Computed values

compound  space group  case  functional  remark  result  experimental value
alpha-NbPd3  -  +3.6% shear, axes [110] and [001]  DFT (r2SCAN)  -  N(E) within ~0.2 eV of E_F 0.451 states/eV per atom; mean Fermi speed 4.748 10⁵ m/s; energy relative to the unstrained structure 6.951 meV atom⁻¹; tangential stress 4.058 GPa  -
AlPO4 (aluminum phosphate)  I-4, no. 82  free holes  r²SCAN with spin–orbit coupling  The holes are so heavy that they may hop rather than move in bands, which the calculation assumes  Seebeck coefficient at room temperature and a carrier concentration of 1e+18 cm⁻³ 770 μV/K; Seebeck coefficient at room temperature and a carrier concentration of 1e+19 cm⁻³ 572 μV/K; Seebeck coefficient at room temperature and a carrier concentration of 1e+20 cm⁻³ 375 μV/K; Seebeck coefficient at room temperature and a carrier concentration of 1e+21 cm⁻³ 192 μV/K  -
AlB2-type titanium diboride  -  -  AM05  -  isotropic shear modulus 273 GPa; polycrystalline elastic modulus E 612 GPa; Poisson coefficient ν in the isotropic approximation 0.120; C11 682 GPa; C12 71.4 GPa; C13 114 GPa  shear modulus = 263 GPa, Young's modulus = 560 GPa (ceramic, >95% dense), Poisson's ratio = 0.11 (ceramic, hot pressed), C11 = 660 GPa (single crystal, dynamic resonance), C12 = 56.5 GPa (single crystal, 300 K, rectangular parallelepiped resonance), C13 = 101 GPa (hexagonal)
Ba3Mo2O7 (barium molybdenum oxide)  I4/mmm, no. 139  -  DFT (r2SCAN)  -  volume 15 Å3/atom  -